{"formula": "orthorhombic WReSSe3", "sg": "Pmn21", "xc": "HSE06", "density of electronic states g(E) within roughly 0.4 eV on either side of the Fermi level [states/eV per atom]": 0.301}
{"formula": "monoclinic ordered TiV2Mo0.5W0.5Ge2", "sg": "Cm", "case": "at the lattice parameters of Ti2V4MoWSi4", "xc": "r2SCAN", "density of electronic states g(E) within roughly 0.4 eV on either side of the Fermi level [states/eV per atom]": 0.630}
{"formula": "tetragonal CuMg7O8", "sg": "P4/mmm", "xc": "r2SCAN", "remark": "has imaginary modes; without LO-TO splitting", "maximum zone-center phonon frequency (no LO-TO splitting) [cm^-1]": 620}
{"formula": "monoclinic AuSbTe", "sg": "C2/c", "xc": "r2SCAN", "volume per atom [Å^3/atom]": 28.4}
{"formula": "InNi2Ga", "sg": "P4/mmm", "xc": "PBEsol", "lowest Γ-point phonon frequency excluding acoustic modes (imaginary reported as negative) [cm^-1]": 108.2, "ab-plane electron-phonon resistivity at 300 K [μΩ·cm]": 9.741, "phonon-induced electrical resistivity in the c direction at 300 K [μΩ·cm]": 11.58, "electron-phonon mass enhancement parameter λ": 0.392, "electron mean free path at 300 K [nm]": 10.30}
{"formula": "KNbO3(010) [Amm2]/YScO3(001) [Pnma] stack", "xc": "r²SCAN+rVV10", "work of separation [J/m^2]": 2.57, "shortest nearest-neighbour distance across the interface [Å]": 2.06, "interface dipole [eV]": 0.380}
{"formula": "monoclinic In3AsP2", "sg": "Cc", "case": "(010)-oriented surface, outermost layer In2AsP, subsurface In2P2, from the bulk band edges", "xc": "r²SCAN+rVV10", "surface IP [eV]": 5.30}
{"formula": "triclinic C14H10ClN3S", "sg": "P-1", "xc": "r²SCAN+rVV10", "zz component of the S electric-field-gradient tensor in its principal axis system [×10²¹ V/m²]": 22.5, "quadrupole asymmetry parameter for sulfur": 0.38, "absolute value of eQV_zz/h at the sulfur nucleus [MHz]": 37.7, "position of the highest-frequency peak in the sulfur NQR spectrum [MHz]": 19.3, "zz component of the Cl electric-field-gradient tensor in its principal axis system [×10²¹ V/m²]": 35.3, "quadrupole asymmetry parameter for chlorine": 0.13}
{"formula": "orthorhombic Ba2TiSeS3", "sg": "Immm", "xc": "r²SCAN+rVV10", "sulfur 3p band centre (filled states only, Fermi level at zero) [eV]": -2.07}
{"formula": "tetragonal MnFe5Al4", "sg": "P4/mmm", "xc": "TASK", "magnetic moment [μB/atom]": 1.36}
{"formula": "Y3PdSe2", "sg": "Fddd", "xc": "r2SCAN", "shortest Y–Pd distance [Å]": 2.80, "shortest Y–Se distance [Å]": 2.89}
{"formula": "cubic ordered Ba0.5Sr0.5Hf0.5Zr0.5O3", "sg": "F-43m", "xc": "r2SCAN", "bulk modulus B [GPa]": 161}
{"formula": "Sr6PtAu3", "sg": "P21/c", "xc": "r2SCAN", "Fermi-level DOS including spin-orbit effects [per eV per atom]": 0.53}
{"formula": "tetragonal ordered PdIn0.2Al0.8", "sg": "P4/mmm", "xc": "r2SCAN", "Al 3p electron count per atom (filled states)": 2.2, "aluminum 3p band centre (filled states only, Fermi level at zero) [eV]": -4.30}
{"formula": "monoclinic IrPd3B2", "sg": "C2/m", "xc": "r2SCAN", "bare plasma frequency ω_pl [eV]": 4.04, "rms band velocity at the Fermi level [×10⁵ m/s]": 5.31, "ρλ [×10⁻¹⁶ Ω m²]": 16.7, "minimum plasma frequency [eV]": 3.57, "maximum plasma frequency [eV]": 4.32, "product of bulk resistivity and mean free path (ρ_0λ) along the optimal axis [×10⁻¹⁶ Ω m²]": 14.8}
{"formula": "trigonal Rb2Ga4O7", "sg": "P-31m", "xc": "r2SCAN", "effective mass of holes in the a–b plane [m₀]": 4.7, "effective hole mass along the crystallographic c axis [m₀]": 1.5}
{"formula": "hexagonal gallium(III) sulfide", "case": "phosphorus incorporated on the sulfur sublattice (PS), 6a (0.0, 0.35, 0.87)", "xc": "r²SCAN with HSE06 band edges", "number of unpaired electrons in the +1 charge state": 0.00, "number of unpaired electrons in the 0 charge state": 1, "number of unpaired electrons in the -1 charge state": 0.00}
{"formula": "rhombohedral ordered K1.75Li0.25Pb2O3", "sg": "R3", "xc": "G₀W₀@r²SCAN (with r²SCAN's spin-orbit coupling added)", "computed G0W0+SOC direct band gap [eV]": 2.56, "lowest direct bandgap relative to the fundamental bandgap (one-shot GW with spin-orbit interaction) [eV]": 0.02}
{"formula": "Ba3Bi2O6", "sg": "I4/mmm", "xc": "GW (G₀W₀@r²SCAN)", "computed minimum vertical gap between the valence and conduction bands [eV]": 2.08, "QP renormalization factor Z_VBM": 0.77, "Z factor at the conduction band edge": 0.80, "computed E_g^SOC [eV]": 1.42, "computed minimum direct band gap with spin-orbit coupling [eV]": 1.74}
{"formula": "monoclinic Mn3O(PO4)3", "sg": "P21/m", "case": "(100)-oriented surface, outermost layer O, subsurface MnO2", "xc": "r2SCAN", "E_surf [J/m^2]": 0.50}
{"formula": "monazite-type bismuth phosphate", "sg": "P21/c", "case": "lead incorporated on the bismuth sublattice (PbBi), in the growth limit that most favours this defect", "xc": "r²SCAN with HSE06 band edges", "remark": "further charges may be stable", "E_f(q = -1, E_F = E_VBM) [eV]": 2.50}
{"formula": "rhombohedral CsRb2Np3O12", "sg": "R-3m", "xc": "r2SCAN", "Cs 5p electron count per atom (filled states)": 5.9, "band center ε_5p − E_VBM of occupied Cs states [eV]": -6.25, "Rb 4p electron count per atom (filled states)": 6.0, "band center ε_4p − E_VBM of occupied Rb states [eV]": -9.34, "Np 6d electron count per atom (filled states)": 1.7, "band center ε_6d − E_VBM of occupied Np states [eV]": -3.41}
{"formula": "cubic TiMnIr2", "sg": "Fm-3m", "xc": "r2SCAN", "magnetic moment [μB/atom]": 1.23}
{"formula": "AgSbO(SeO3)2", "sg": "Cmcm", "xc": "HSE06", "ε_inf": 3.75, "real part of the refractive index": 1.94, "birefringence Δn": 0.165, "R (below E_g)": 0.102, "electronic polarizability α_e [Å³ per formula unit]": 17.1}
{"formula": "cubic perovskite barium zirconate", "measured": "volume = 14.73 Å³/atom (diffraction)", "xc": "PET-MAD (a learned potential that was trained on r²SCAN), at its own relaxed structure and not DFT's", "volume per atom [Å^3/atom]": 14.8}
{"formula": "Y2Co3Ge", "sg": "P63/mmc", "xc": "r²SCAN + spin-orbit coupling", "Y orbital moment for magnetization along the c axis [μ_B]": -0.004, "Co orbital moment for magnetization along the c axis [μ_B]": 0.070, "orbital magnetic moment of cobalt with spins along the a axis [μ_B]": 0.074}
{"formula": "CdSe", "sg": "Fm-3m", "case": "+2% biaxial strain in the (001) plane, other dimensions held", "xc": "PBEsol", "density of electronic states g(E) within roughly 0.2 eV on either side of the Fermi level [states/eV per atom]": 0.317, "mean carrier speed at the Fermi energy [10⁵ m/s]": 4.025, "ħω_p (directional average) [eV]": 2.054, "Drude ħω_p (ab-plane component) [eV]": 1.990, "bare c-axis plasma frequency ω_p,c [eV]": 2.175, "orientationally averaged ρλ figure of merit [10⁻¹⁶ Ω m²]": 45.26}
{"formula": "tetragonal FeMnAl2", "sg": "P4/mmm", "xc": "LDA", "computed band-gap energy [eV]": 0.00}
{"formula": "orthorhombic PdPtSb", "sg": "Pnma", "xc": "r2SCAN", "bare intraband plasma frequency ħω_p [eV]": 4.76, "lowest of the three principal unscreened plasma energies [eV]": 3.59, "first (lowest) plasmon energy [eV]": 16.15, "−Re(ε)/Im(ε) at a wavelength of 633 nm": 0.15, "solar-weighted absorptance of an optically thick sample [%]": 40, "daylight transmittance of a 10 nm film [%]": 30}
{"formula": "CrVO4-type indium phosphate", "case": "600 K", "xc": "r2SCAN", "phonon thermal conductivity [W m⁻¹ K⁻¹]": 5.0, "κ_L (isotopically pure) [W m⁻¹ K⁻¹]": 5.0, "phonon thermal conductivity for a grain size of 100 nm [W m⁻¹ K⁻¹]": 3.6, "lattice contribution to the thermal diffusivity [mm²/s]": 1.7, "heat capacity at constant volume (C_v) [MJ/(m³ K)]": 2.96, "anharmonic linewidth/frequency (heat-capacity-weighted, %)": 3.6}
{"formula": "K3BS3", "sg": "P21/c", "case": "(100) surface, ending in K over S, from the bulk band edges", "xc": "r²SCAN+rVV10", "CBM depth below vacuum [eV]": 0.90}
{"formula": "hexagonal TiRuP", "sg": "P-62m", "case": "neutral ruthenium vacancy (VRu), Ru-rich chemical potentials", "xc": "r2SCAN", "formation energy [eV]": 1.18}